Computed values

Ru [Fm-3m] was studied in PET-OMAD-S (machine-learned potential), where its bulk modulus equals 327 GPa. Measurements on Ru (hcp, P63/mmc) find a bulk modulus of 327 GPa. rhabdophane-type NdO4P was studied in r2SCAN, where its bulk modulus equals 106 GPa. Experiment gives NdO4P (P21/c) a bulk modulus of 127 GPa (polycrystal). wurtzite BeTe [P6_3mc] was studied in PET-OMAD-S (machine-learned potential), where its bulk modulus equals 59 GPa. As measured, BeTe (F-43m) has a bulk modulus of 66.8 GPa. Within r2SCAN, HNiTa2 [I4/mcm] is found to have a bulk modulus of 237 GPa. Within PBEsol, antifluorite Na2S (-1% biaxial strain in the (001) plane) is found to have a bulk modulus of 32 GPa. Measurements on unstrained Na2S (antifluorite, Fm-3m) find a bulk modulus of 49.4 GPa (isothermal, literature value used as model input). 2H graphite (C) was studied in rev-vdW-DF2, where its bulk modulus equals 161 GPa. Measurements on it find a bulk modulus of 36 GPa (graphite). Li2RhIn [F-43m] was studied in PBEsol, where its bulk modulus equals 80 GPa. Within PBEsol, KTaO3 [Pm-3m] is found to have a bulk modulus of 204 GPa. When KTaO3 (Pm-3m) is measured, the bulk modulus is 230 GPa.